Computed values

LDA predicts that monoclinic AlCuSe2 (Pm, monoclinic) (under 0.5 GPa pressure) has a lowest zone-center optical phonon frequency (negative if imaginary) of 58.53 1/cm.

r²SCAN gives monoclinic CuGeO3 (P21/c, monoclinic) a modulus of elasticity in shear of 73.8 GPa, a Young's modulus of 195 GPa, a Poisson ratio (ν) of 0.32, a density of 5.99 g/cm^3, a modulus of hydrostatic compression of 178 GPa and a universal anisotropic index of 0.36. Experiment gives CuGeO3 (Pmma) a density of 5.11 g/cm³ and a bulk modulus of 40 GPa (energy-dispersive synchrotron X-ray diffraction).

r²SCAN gives monoclinic TiHf5C6 (C2/m, monoclinic) an elastic constant C11 of 498 GPa, an elastic constant C12 of 117 GPa, an elastic constant C13 of 121 GPa, an elastic constant C22 of 497 GPa, an elastic constant C23 of 121 GPa and an elastic constant C33 of 494 GPa.

PBEsol predicts that trigonal RhNiCsCl6 (P-31m, trigonal) has an a-axis length of 6.113 Å, a c-axis lattice parameter of 15.65 Å, a density of 3.325 g/cm^3, a mean NN distance of 2.439 Å, a d_min(Ni–first shell) of 2.332 Å and a distance from Ni to its farthest first-shell neighbor of 2.332 Å.